First-principles data

DFT (r2SCAN) gives a (001) slab of Gd1 S3 Sc1 (Pnma, no. 62) (terminated by 2 S, with S beneath, from the bulk band edges) a surface ionisation energy of 5.95 eV.

r²SCAN with HSE06 band edges predicts that an aluminum dopant on a zirconium site (Al_{Zr}) in Ca1 O12 S3 Zr1 (R3c, no. 161) (in the growth that favours it most) has a formation energy at the VBM for charge state 0 of 1.79 eV and a formation energy at the VBM for charge state -1 of 3.86 eV.

DD-RSH-CAM gives a molybdenum dopant on a vanadium site (Mo_{V}) in I1 La1 O9 V2 (Pbcm, no. 57) (site 4d at 0.18 0.77 0.25) a (0/+) level relative to the valence band maximum of 3.13 eV and a (0/+) level's depth below the conduction band minimum of 2.18 eV.

DFT (r2SCAN) gives B2 C2 Li1 Na1 (P63/mmc, no. 194) a cell volume per atom of 8.5 Å³ per atom.

rVV10 gives Hf1 S2 Te2 Zr1 (Cm, no. 8) (remark: without LO-TO splitting) a highest Γ-point phonon frequency of 294 cm⁻¹.

DFT (r2SCAN) predicts that Ge3 La2 Li1 Pt4 (P-4m2, no. 115) has a formation energy from the elements of -1.03 eV per atom.

r²SCAN+rVV10 gives In1 La1 N1 Sr2 (P4/mmm, no. 123) a ρλ product along the least favorable axis of 49.7 ×10⁻¹⁶ Ω m².

SevenNet-0+D3(BJ) (machine-learned potential) gives Bi2 O1 Te2 (C2/m, no. 12) a lowest zone-center optical phonon frequency (negative if imaginary) of 26.56 cm⁻¹.

DFT (r2SCAN) predicts that Ag2 Sc1 Sn2 Y1 (P3m1, no. 156) has an intensity reflection coefficient at 450 nm of 49 %, an intensity reflection coefficient at 550 nm of 52 %, an intensity reflection coefficient at 633 nm of 57 % and an intensity reflection coefficient at 650 nm of 58 %.

Experimentally, unstrained GaSe (P63/mmc) has a band gap of 2.0 eV. mTASK predicts that beta-GaSe (P63/mmc) (-1.5% uniaxial strain along [1-100]) has a computed band-gap energy of 2.28 eV.

r²SCAN+rVV10 predicts that Au3 Na8 (R-3m, no. 166) has a computed band-gap energy of 0.00 eV.

TM predicts that As1 Br2 Ca3 I1 (P4/mmm, no. 123) has a direction-averaged hole mass m_h (harmonic mean) of 0.369 m_0.

DFT (r2SCAN) gives a (100) slab of La1 Si1 Zn1 (I-4m2, no. 119) (8.5 Å film) an average nearest-neighbor distance of 2.635 angstrom, a z_max − z_min of the slab's atomic positions of 6.598 angstrom and a shortest interatomic distance of 2.329 angstrom.

DFT (r2SCAN) gives La1 Mg1 Ru1 (P-62m, no. 189) a ρλ product along the least favorable axis of 28.7 ×10⁻¹⁶ Ω m².

DFT (r2SCAN) gives Ge1 In7 O8 Pt1 (F-43m, no. 216) a total magnetic moment per atom of 0.00 μ_B/atom.

DFT (r2SCAN) predicts that stannite-type AZTS has a formation energy from the elements of -0.48 eV per atom.